Calculated properties

r2SCAN meta-GGA run on Ca2TaN3 (Cmc21) (remark: signs depend on the cell's orientation) finished: electro-optic coefficient r23 = -1.25 pm/V, electro-optic coefficient r42 = -1.21 pm/V, electro-optic coefficient r33 = 0.84 pm/V, electro-optic coefficient r13 = -0.70 pm/V, electro-optic coefficient r51 = -0.33 pm/V
r²SCAN+rVV10 run on AlGeTe3 (P-31m), at T = 300 K finished: median phonon group velocity (heat-carrying modes, minimum-κ direction) = 1.3 km/s, κ-weighted median phonon lifetime for transport along the least conductive direction = 57 ps
r2SCAN meta-GGA run on Hf4AgZn (P4/mmm) finished: K0 = 119 GPa
r2SCAN meta-GGA run on SrAg3Au8 (R3m) finished: N(EF) with SOC = 0.24 per eV per atom
r2SCAN meta-GGA run on Ti4GaSn (C2/m) finished: enthalpy of formation = -0.36 eV per atom
r2SCAN meta-GGA run on Ta2RhCu (P4mm) finished: color coordinate L* = 78, colour parameter a* = -3, CIE 1976 b* coordinate = -3, chroma C* = 5
r²SCAN+rVV10 run on KAuSe2 (P4/mbm), at T = 600 K finished: median speed of heat-carrying phonons along the highest-κ direction = 2.0 km/s, median lifetime of heat-carrying phonons along the direction of highest thermal conductivity = 4.1 ps
GGA-PBEsol run on BaMgO2 (Pnma) finished: lowest optical phonon frequency at Γ (imaginary shown as negative) = 18.42 cm⁻¹, average high-frequency dielectric constant = 3.925, lattice thermal conductivity at 300 K, averaged over x, y and z = 5.277 W m-1 K-1, mean phonon thermal conductivity κph at 300 K, excluding phonon-isotope scattering = 5.329 W m-1 K-1, directionally averaged long-wavelength refractive index = 1.981
r2SCAN meta-GGA run on YbSiO3 (Pm-3m) finished: Re εr at 633 nm wavelength = 4.5, ε″(633 nm) = 0.99
PET-OMAD-S+D3(BJ) (machine-learned potential) run on In2Ga2AlAs5 (Imm2) finished: lowest optical phonon frequency at Γ (imaginary shown as negative) = 39.09 cm⁻¹, lattice thermal conductivity at 300 K, averaged over x, y and z = 10.56 W m-1 K-1, mean phonon thermal conductivity κph at 300 K, excluding phonon-isotope scattering = 10.60 W m-1 K-1
HSE06 hybrid DFT run on RbScTe2 (R-3m) finished: calculated smallest valence-to-conduction band separation at the same k-point = 2.27 eV, calculated E_gap with SO coupling = 1.28 eV
r2SCAN meta-GGA run on BaNiAl9 (P63/mmc) finished: mean Bader atomic volume of barium = 25.7 Å^3, mean Bader atomic volume of nickel = 30.2 Å^3, mean Bader atomic volume of aluminum = 16.4 Å^3
r²SCAN+rVV10 run on Tl2TeS3 (Pnma) finished: K0 = 24 GPa
HSE06 hybrid DFT run on Cs2PbHgCl6 (P4/mmm), P4/mmm atomic arrangement with 33% mixed pairs finished: configurational energy (Fm-3m ordering taken as zero) = 6.521 meV per atom
HSE06 with spin-orbit coupling where it matters, averaged at 300 K, over all directions run on KBi5S8 (Cm) finished: direction-averaged hole mass from HSE06 = 1.11 m₀
vdW-DF-cx run on cobalt phosphorus trisulfide (CoPS3) (C2/m) finished: Co spin moment = 0.00 μ_B [experimental value: ordered moment = 3.36 μB (for Co, at 4 K, by neutron diffraction, on a single crystal)]
DFT-LDA run on Hf2Ge (I4/mcm) finished: density of states within about 0.2 eV of the Fermi energy = 0.399 states/eV per atom
r2SCAN meta-GGA run on Rh3PtAl4 (P4/mmm) finished: average volume per atom = 13.5 Å³ per atom
r2SCAN meta-GGA run on YBi12O20 (I23) (remark: has imaginary modes; may be too low, without LO-TO splitting) finished: high-frequency edge of the phonon DOS = 587 cm⁻¹
r2SCAN meta-GGA run on Y2MgPt3Si4 (P-4m2) finished: K0 = 140 GPa
r²SCAN+rVV10 run on RbInPo2 (I4/mcm) finished: Vzz at the Rb nucleus = 3.65 ×10²¹ V/m², (Vxx − Vyy)/Vzz at the Rb site = 0.00, absolute value of the nuclear quadrupole coupling constant of rubidium = 11.8 MHz, highest ν_NQR(Rb) = 5.89 MHz, Vzz at the In nucleus = -1.66 ×10²¹ V/m², (Vxx − Vyy)/Vzz at the In site = 0.00
a dielectric-dependent hybrid + SOC run on La0.5Y0.5ScO3/Ba0.5Sr0.5Zr0.25Ti0.75O3 on Ba0.5Sr0.5Zr0.25Ti0.75O3(001) finished: Ev(La0.5Y0.5ScO3) - Ev(Ba0.5Sr0.5Zr0.25Ti0.75O3) = -0.173 eV, calculated Eg(La0.5Y0.5ScO3) = 6.305 eV, calculated Eg(Ba0.5Sr0.5Zr0.25Ti0.75O3) = 3.492 eV
HSE06 hybrid DFT run on tungsten dioxide (WO2) (P42/mnm) finished: calculated single-spin-channel band gap = 4.95 eV
r2SCAN meta-GGA run on CuInS2 (P3m1) finished: single-crystal elastic constant C11 = 101 GPa, single-crystal elastic constant C12 = 56.6 GPa, single-crystal elastic constant C13 = 40.5 GPa, single-crystal elastic constant C33 = 132 GPa, single-crystal elastic constant C44 = 13.8 GPa, single-crystal elastic constant C14 = 0.2 GPa
r²SCAN+rVV10 run on RhSnS3 (P21/m) finished: plasma frequency ωp = 1.83 eV, √⟨v_F²⟩ = 2.61 ×10⁵ m/s, bulk resistivity × electron mean free path = 40.5 ×10⁻¹⁶ Ω m², smallest principal plasma frequency = 1.42 eV, ωp,max = 2.39 eV, ρλ product along the best axis = 25.7 ×10⁻¹⁶ Ω m²
r2SCAN meta-GGA run on niobium subcarbide (Nb2C) (P-3m1), non-spin-polarized finished: calculated density = 7.75 g/cc, cohesive energy = 7.41 eV per atom, DOS at the Fermi level = 0.274 per eV per atom [experimental value: Nb2C (Mo2C type, P-3m1): density = 7.85 g/cm³ (x-ray); Nb2C (hexagonal, P63/mmc): cohesive energy = 8.1 eV per atom (atomization energy from thermochemical data at 298 K)]
r²SCAN+rVV10 run on CuC10N2H8Br4 (P-1) finished: depth of the other spin channel's band edge below the valence band maximum = 0.64 eV, onset of opposite-spin states above the bottom of the conduction band = 1.38 eV
r²SCAN+rVV10 shifted to the HSE06 gap run on C10H6N4O4 (P21/c) finished: RI (long-wavelength limit) = 1.88, ε∞ = 3.53, optical constant n at 589 nm = 1.97, long-wavelength Δn = 0.457, birefringence Δn at 589 nm = 0.536, Vd = 12
GGA-PBEsol run on Sn3Si5GeC3 (Cm), +1.5% equibiaxial strain in (001) finished: lowest optical phonon frequency at Γ (imaginary shown as negative) = 95.03 cm⁻¹
a thermal average over PBEsol's bands (fitted to HSE06's, with spin-orbit coupling) run on Ga2Si2As2TeSe (P3m1), carriers: holes finished: hole conductivity effective mass (HSE06 bands) = 0.314 m₀
r²SCAN+rVV10 run on melt-quenched amorphous Ti–Nb–Pb–O (26.8 at.% Ti, 4 at.% Nb, 2.7 at.% Pb and 66.4 at.% O) (remark: a learned potential made the glass; this method failed its lab check; its conductivities tend to be low) finished: κAF(100 K) = 0.454 W m-1 K-1, κAF(150 K) = 0.671 W m-1 K-1, κAF(200 K) = 0.829 W m-1 K-1, κAF(250 K) = 0.942 W m-1 K-1, κAF(400 K) = 1.13 W m-1 K-1, κAF(500 K) = 1.18 W m-1 K-1
HSE06 + SOC run on Ba3SrSi8O8N8 (P1), CB electrons finished: thermoelectric power at 600 K and a carrier density of 1e+18 cm⁻³ = -580 μV/K, thermoelectric power at 600 K and a carrier density of 1e+19 cm⁻³ = -381 μV/K, thermoelectric power at 600 K and a carrier density of 1e+20 cm⁻³ = -184 μV/K, thermoelectric power at 600 K and a carrier density of 1e+21 cm⁻³ = -39 μV/K